Calculated properties

## GeS2-II
DD-r2SCANH with spin-orbit coupling results
calculated band gap: 4.0 eV
lab value: GeS2 (amorphous, glass): optical gap = 3.2 eV (approximate)

## Ta3Rh2IrSn3 (space group Imm2)
r2SCAN meta-GGA results
volume: 20 Å³/atom

## PtIn (space group P6/mmm)
r2SCAN+rVV10 results
net moment: 0.0 μB/atom

## YbRu2P2 (space group #139)
r2SCAN meta-GGA results
resistivity at 300 K of a square wire 8 nm wide in r2SCAN: 20.9 μΩ cm

## GeSi3 (space group #115), +3.6% biaxial strain parallel to (110)
r2SCAN meta-GGA results
lattice constant a: 3.905 Å
lattice constant c: 5.684 Å
density: 3.012 g/cm³
mean distance to the nearest neighbour: 2.406 Å
shortest distance from Ge to its first shell of neighbours: 2.432 Å
longest distance from Ge to its first shell of neighbours: 2.432 Å

## Ag2Nb4O11 (space group #35)
HSE06 hybrid DFT results
calculated least direct gap: 3.83 eV
density: 5.69 g/cm³
lab value: Ag2Nb4O11 (R3c): smallest direct gap = 3.3 eV (powder, UV-visible diffuse reflectance)

## WIr2Cu (space group P4/mmm)
GGA-PBEsol results
elastic Debye temperature: 376.6 K

## K2HgO2 (space group I4/mmm)
r2SCAN meta-GGA results
electronic permittivity: 2.98
lowest optical vibration at Γ: 81 cm⁻¹
highest vibration at Γ, with the longitudinal shift: 696 cm⁻¹

## NbSiAs (space group P4/nmm)
GGA-PBE results
density of states within about 0.2 eV of the Fermi level: 0.243 states/eV per atom

## AlBNP (space group #156)
GGA-PBE results
lowest optical phonon at the zone centre (negative if imaginary): 184.4 cm⁻¹

## Cu2InGaS4 (space group #82)
r2SCAN meta-GGA results
volume: 20 Å³/atom

## Rb2W4O13 (space group #168)
r2SCAN meta-GGA results
static permittivity: 28

## LuAuGe (space group #186)
isotropic Eliashberg theory in PBEsol results
superconducting temperature by isotropic Eliashberg theory: 0.0 K

## CaGeP2S6 (space group #7)
r2SCAN+rVV10, for one domain at 0 K results
size of the longitudinal piezoelectric coefficient d along c: 4.8 pC/N

## V2H (space group #21)
r2SCAN meta-GGA results
density: 5.88 g/cm³
energy above competing phases: -2 meV/atom
cohesive energy: 4.08 eV/atom
states at Fermi level: 0.67 per eV per atom

## CdP2SnS6 (space group R-3), sheet, 1 layer
rev-vdW-DF2 results
cleavage energy: 0.3 J/m2

## Sr3O2I2 (space group C2/m)
r2SCAN+rVV10 results
ratio of the heavier carrier's mean mass to the lighter one's: 12.00

## LiSn (space group #123)
phonons alone in r2SCAN, at 300 K results
mean free path of electrons at 300 K in r2SCAN: 11.0 nm

## Li2MoO4 (space group #4)
GGA-PBE results
volume: 19 Å³/atom
lab value: Li2MoO4 (R-3): volume = 13.49 Å³/atom (150 K, diffraction)

## FeN (space group F-43m), double counting: following, kelvin: 600
PBEsol+DMFT at 600 K with no U on the anions, paramagnetic results
paramagnet's gap by DMFT: 0.0 eV
mass enhancement by DMFT: 1.7
electronic heat capacity coefficient γ by DMFT, per formula unit: 6.3 mJ/(mol K²)
paramagnet's largest lasting local moment along one axis by DMFT: 0.6 μB
largest instantaneous local moment along one axis by DMFT: 2.02 μB

## RbKSiO3 (space group #4)
GGA-PBEsol results
net moment: 0.0 μB/atom

## LaGe (space group #63)
r2SCAN meta-GGA results
density: 6.50 g/cm³
cohesive energy: 4.83 eV/atom

## spinel LiCr2O4
r2SCAN meta-GGA results
density: 4.23 g/cm³
energy above competing phases: 15 meV/atom
cohesive energy: 5.17 eV/atom
states at Fermi level: 0.56 per eV per atom

## Ta3VS10 (space group #6)
GGA-PBEsol results
energy of formation: -0.6 eV/atom